DFT results

AlN (F-43m) by PBEsol -> Tr(κ_L)/3 at 300 K 285.2 W m⁻¹ K⁻¹, κ_l,avg (300 K, no isotope scattering) 285.7 W m⁻¹ K⁻¹; vs experimental value: AlN (P63mc): thermal conductivity = 170 W/(m K) (packaging material)
HfBaLi2Si2O8 (P-3) by the Bethe-Salpeter equation (on r2SCAN's bands) -> Bethe-Salpeter binding energy E_b of the first singlet exciton 1.072 eV, energy offset ΔE of the lowest optically bright exciton from the lowest singlet state 0.000 meV, total oscillator strength f_tot of the first bright exciton 0.30 per nm³, f_osc (first bright exciton, optimal polarization) 0.4 per nm³, ΔE_ST 55.7 meV
β-ZrBaF6 by r2SCAN -> calculated density 4.74 g/cm³, decomposition energy ΔE_d (compound minus competing phases) 9 meV per atom, cohesive energy of the solid 5.79 eV/atom
CsCl-type AlIr by PBEsol (remark: without LO-TO splitting) -> highest phonon wavenumber at q = 0 (without LO–TO splitting) 292 cm⁻¹
WMoC2 (P-3m1) by LDA -> cell volume per atom 10.2 A^3/atom
TiNBr (Pca21) by r2SCAN+rVV10 -> cell volume per atom 22.9 A^3/atom; vs experimental value: TiNBr (Pmmn): volume = 18.26 Å³/atom (diffraction)
CrLiTe2 (P-3m1) by r2SCAN+rVV10 -> calculated density 5.65 g/cm³, decomposition energy ΔE_d (compound minus competing phases) -20 meV per atom, cohesive energy of the solid 3.34 eV/atom
Mg8Tm (P-31m) by r2SCAN -> calculated density 2.86 g/cm³, decomposition energy ΔE_d (compound minus competing phases) 38 meV per atom, D(E_F) 0.53 per eV per atom
Ca2CuO3 (Immm) by PBEsol -> site magnetic moment (max.) 0.21 μ_B, magnetisation μ_0M 0.00 T, E(lowest non-FM order) − E(FM) -5 meV per magnetic atom; vs experimental value: ordered moment = 0.09 μB (quasi one-dimensional corner-sharing Cu-O chain structure, single crystal, for Cu, zero-field muon spin relaxation)
Au3RbCs2As2 (R-3m) by r2SCAN+rVV10 -> magnetization M 0.00 μB/atom
SnBaO2 (C2/c) by r2SCAN -> formation energy from the elements -2.14 eV/atom
Mn2LaAsF4 (I-4m2) by r2SCAN+U -> formation energy from the elements -2.66 eV/atom
LiISe3 (P63) by SevenNet-0 (machine-learned potential) (remark: without LO-TO splitting) -> highest phonon wavenumber at q = 0 (without LO–TO splitting) 486 cm⁻¹
AlAcCl6 (C2) by DD-r2SCANH with spin-orbit coupling -> offset of the lowest direct gap above the band gap computed with DD-r²SCANH 0.10 eV
AlSb grown at 500 °C with anion share 0.55, incorporating 10% GaSb and 10^19.9 zinc atoms per cm³ by VASP (PBEsol) -> decimal logarithm of the hole number density per cubic centimetre 19.90, log10 of the compensating charge concentration in cm⁻³ 14.37, log10 of the solubility limit in cm⁻³ 20.14, supersaturation Δμ -0.0949 eV
Zn2SbI (Pna21) by r2SCAN -> magnetization M 0.00 μB/atom
HfBi2BaO6 (R3) by r2SCANh -> formation energy from the elements -2.36 eV/atom
SnO (Pmn21), sheet, 3 layers thick by rVV10 -> cleavage energy E_cl 0.42 J/m^2
α-Zr by optB86b-vdW -> cell volume per atom 22.8 A^3/atom; vs experimental value: volume = 23.28 Å³/atom (diffraction)
SnSi3 (R3m) by PBE -> calculated density 3.514 g/cm³, mean nearest-neighbour distance 2.430 angstrom, lattice constant a 4.071 angstrom, lattice parameter c 20.05 angstrom, average of the 4 shortest interatomic distances from the Sn site 2.567 angstrom
rhombohedral CsGeBr3 (R3m) by r2SCAN -> calculated density 4.03 g/cm³, decomposition energy ΔE_d (compound minus competing phases) -30 meV per atom, cohesive energy of the solid 2.95 eV/atom
Tl2S (P-3m1) by HSE06 -> calculated VBM–CBM gap 0.00 eV; vs experimental value: Tl2S (R-3): band gap = 1.2 eV
rock-salt TiN (Fm-3m) by r2SCAN -> cell volume per atom 9.5 A^3/atom; vs experimental value: volume = 9.49 Å³/atom (diffraction)
SnSi5C6 (P3m1) by PBEsol -> ε_s 11.1
GaZnLi (P63/mmc) by r2SCAN, from the optical spectrum -> Drude plasma energy ħω_p 7.05 eV
Ni9Mn8Li10Ge9 (Imm2) by r2SCAN -> formation energy from the elements -0.35 eV/atom
Cr2AgLi3O8 (C2/m) by r2SCAN -> calculated density 3.70 g/cm³, decomposition energy ΔE_d (compound minus competing phases) 27 meV per atom, cohesive energy of the solid 4.54 eV/atom
TaAg2NaO4 (P2/c) by r2SCAN -> calculated density 7.00 g/cm³, decomposition energy ΔE_d (compound minus competing phases) 28 meV per atom, cohesive energy of the solid 5.11 eV/atom
TiYSi3 (P63/mmc) by r2SCAN -> formation energy from the elements -0.64 eV/atom
LiBa3N (P63/mmc), neutral N vacancy, 30-atom cell, from the pure elements by LDA (remark: doubtful: it includes the strain energy of another functional's geometry) -> formation energy E_f 2.53 eV
CdHf3 (R3m) by r2SCAN -> calculated density 12.18 g/cm³, decomposition energy ΔE_d (compound minus competing phases) 66 meV per atom, cohesive energy of the solid 5.04 eV/atom, D(E_F) 0.51 per eV per atom
NiAgRh2 (I4/mmm), on the lattice of NiAgCu2 by PBE -> density of states within about 0.2 eV of the Fermi energy 1.481 states/eV per atom, average band velocity magnitude at E_F 2.926 10⁵ m/s, spin polarization around the Fermi energy 4.84 %, highest spin moment of any atom 0.118 μ_B